DFT results

| Formula | Symmetry | Case | experiment | Method | Result |
|---|---|---|---|---|---|
| SrY2Sn2 | P4/mbm | - | - | r²SCAN | field gradient Vzz (Sn) 17.3 ×10²¹ V/m²; field gradient's asymmetry (Sn) 0.20 |
| AlB2-type zirconium diboride | P6/mmm | -0.8% strain applied along the [1-100] axis | unstrained ZrB2 (P6/mmm): volume = 10.18 Å³/atom (diffraction) | HSE | volume 10.1 Å³/atom |